DFT results

Crystal & Space group & Method & Result & measured \\
\hline
rhombohedral LaAu3In4 & R-3m & r²SCAN & frequency of the highest optical mode at q = 0 neglecting LO–TO splitting 132 cm-1; lowest optic-mode frequency ω_opt,min 22 cm-1; frequency of La vibrating in phase with its periodic images 86 cm-1 & - \\
trigonal CsRbSeO4 & P-3m1 & r²SCAN & frequency of the highest optical mode at q = 0 neglecting LO–TO splitting 897 cm-1; wavenumber of the most intense infrared absorption band 845 cm-1; strongest IR peak intensity normalized to the sum of all IR intensities 49 %; IR intensity of the strongest mode 1019 km/mol per formula unit; volume-normalized sum of all IR mode intensities 13.38 km/mol per Å³ & - \\
orthorhombic bismuth orthotantalate & - & r²SCAN & frequency of the highest optical mode at q = 0 neglecting LO–TO splitting 902 cm-1; frequency of the most intense Raman mode in the 700–1400 cm⁻¹ range 749 cm-1; Raman scattering efficiency of the strongest peak in the 700–1400 cm⁻¹ range 90.3 10⁻⁹ per cm and steradian; total Raman dS/dΩ (non-LO modes, 700–1400 cm⁻¹) 96.1 10⁻⁹ per cm and steradian; integrated intensity of the strongest Raman peak between 700 and 1400 cm⁻¹ relative to the whole spectrum 2 % & - \\
BiBr2Cl & C2/m & r2SCAN+rVV10 & frequency of the highest optical mode at q = 0 neglecting LO–TO splitting 213 cm-1; frequency of the most intense Raman mode in the 120–400 cm⁻¹ range 155 cm-1; Raman scattering efficiency of the strongest peak in the 120–400 cm⁻¹ range 629.2 10⁻⁹ per cm and steradian; total Raman dS/dΩ (non-LO modes, 120–400 cm⁻¹) 1215.1 10⁻⁹ per cm and steradian; integrated intensity of the strongest Raman peak between 120 and 400 cm⁻¹ relative to the whole spectrum 28 % & - \\
tetragonal YbCu2Si2 & I4/mmm & r²SCAN & frequency of the highest optical mode at q = 0 neglecting LO–TO splitting 442 cm-1; lowest optic-mode frequency ω_opt,min 118 cm-1; phonon ω_rms 226 cm-1 & - \\
LiSGaF (LiSrGaF6) & P-31c & r2SCAN+rVV10 & frequency of the highest optical mode at q = 0 neglecting LO–TO splitting 590 cm-1; strongest IR peak intensity normalized to the sum of all IR intensities 20 %; IR intensity of the strongest mode 439 km/mol per formula unit; volume-normalized sum of all IR mode intensities 18.73 km/mol per Å³ & - \\
tetragonal Y2ScIr5Si2 & P4/mbm & r²SCAN & frequency of the highest optical mode at q = 0 neglecting LO–TO splitting 425 cm-1; lowest optic-mode frequency ω_opt,min 69 cm-1; frequency of Sc vibrating in phase with its periodic images 216 cm-1 & - \\
orthorhombic KBa2SbO & Cmcm & r2SCAN+rVV10 & frequency of the highest optical mode at q = 0 neglecting LO–TO splitting 390 cm-1; ν (strongest Raman line) 59 cm-1; Raman efficiency of the most intense line above 50 cm⁻¹ 347.3 10⁻⁹ per cm and steradian; total Raman dS/dΩ (non-LO modes with ω > 50 cm⁻¹) 951.4 10⁻⁹ per cm and steradian; integrated intensity of the strongest Raman mode normalized to the total spectral area 37 % & - \\
C15 ScAl2 & Fd-3m & r²SCAN & frequency of the highest optical mode at q = 0 neglecting LO–TO splitting 475 cm-1; lowest optic-mode frequency ω_opt,min 176 cm-1; phonon ω_rms 249 cm-1 & - \\
CsHg3As2 & P-3m1 & r²SCAN & frequency of the highest optical mode at q = 0 neglecting LO–TO splitting 198 cm-1; lowest optic-mode frequency ω_opt,min -8 cm-1 & - \\
KAl(SeO4)2 & P-3 & r²SCAN & frequency of the highest optical mode at q = 0 neglecting LO–TO splitting 981 cm-1; Raman scattering efficiency of the strongest peak in the 120–400 cm⁻¹ range 60.4 10⁻⁹ per cm and steradian; total Raman dS/dΩ (non-LO modes, 120–400 cm⁻¹) 139.5 10⁻⁹ per cm and steradian; integrated intensity of the strongest Raman peak between 120 and 400 cm⁻¹ relative to the whole spectrum 11 % & - \\
rhombohedral Ca3CdBr8 & R-3m & r2SCAN+rVV10 & frequency of the highest optical mode at q = 0 neglecting LO–TO splitting 264 cm-1; frequency of the most intense Raman mode in the 120–400 cm⁻¹ range 138 cm-1; Raman scattering efficiency of the strongest peak in the 120–400 cm⁻¹ range 157.1 10⁻⁹ per cm and steradian; total Raman dS/dΩ (non-LO modes, 120–400 cm⁻¹) 225.1 10⁻⁹ per cm and steradian; integrated intensity of the strongest Raman peak between 120 and 400 cm⁻¹ relative to the total above 50 cm⁻¹ (LO modes excluded) 57 % & - \\
tetragonal tellurium(IV) oxide & P-421m & r²SCAN & frequency of the highest optical mode at q = 0 neglecting LO–TO splitting 790 cm-1; frequency of the most intense Raman mode in the 120–400 cm⁻¹ range 385 cm-1; Raman scattering efficiency of the strongest peak in the 120–400 cm⁻¹ range 334.4 10⁻⁹ per cm and steradian; total Raman dS/dΩ (non-LO modes, 120–400 cm⁻¹) 431.3 10⁻⁹ per cm and steradian; integrated intensity of the strongest Raman peak between 120 and 400 cm⁻¹ relative to the whole spectrum 23 % & TeO2 (P43212): highest zone-centre phonon = 786 cm⁻¹ (single crystal, 85 K, Raman scattering) \\